Crystal	Symmetry	System	experimental value	Method	Remark	Effective mass of electrons [m0]
C4H5F2NO2	P21/c	-	-	r²SCAN+rVV10	-	3.40
SrGeF6	Fm-3m	-	-	HISS	-	0.61
SrPaMoO6	P-31c	-	-	r2SCAN	-	2.10
double perovskite NbYBa2O6	-	-	-	r2SCAN	doubtful	0.71
GaInZnTe2Se2	C2	-	-	r²SCAN+rVV10	-	0.22
Cs2RbCa2Cl7	I4/mmm	-	-	r²SCAN+rVV10	-	0.46
MoSe2	P-6m2	-	MoSe2 (1H monolayer, P63/mmc): electron mass 0.8 m_e (monolayer, temperature dependence of Shubnikov-de Haas oscillation amplitude)	GFN1-xTB (tight binding)	doubtful: it relaxed to a cell whose proportions differ from the given one's by over 8%	0.94
HfThBa2O6	I4/m	-	-	r2SCAN	-	0.89
Na2GeMoN4	I-4	-	-	HSE06	-	0.67
BaB4O6F2	Cc	-	-	r2SCAN	-	0.72
Pb2HgBr4	C2/m	-	-	PBEsol	-	0.20
SnRb2Cl6	Fm-3m	-	-	r²SCAN+rVV10	-	0.50
Ba2DySbO6	Fm-3m	-	-	r²SCAN, without spin-orbit coupling, over all directions	-	0.41
C16H20ClNO2	P-1	-	-	r²SCAN+rVV10	-	7.40
Fr2Se2O5	Cm	-	-	r²SCAN+rVV10	-	2.50
UPb2Tl3Te6	C2/m	-	-	r²SCAN+rVV10	-	3.60
C9H8BrNTe	P-1	-	-	r²SCAN+D3(BJ)	-	1.64
C11H11NO4	P-1	-	-	r²SCAN+rVV10	-	21.00
BiAsOS2	Ima2	-	-	PBEsol	-	0.31
Rb4ThMo4O16	C2/c	-	-	r2SCAN	-	15.00
ZrCu2O3	P21/m	-	-	r²SCAN+D3(BJ)	-	1.07
tetragonal BiOCl	P4/nmm	-	-	r²SCAN+rVV10	-	0.37
NbI5	P-1	P = 8 GPa	-	HSE06+D3(BJ)	doubtful	1.14
HfLiNO	P-6m2	-	-	SCAN	-	0.56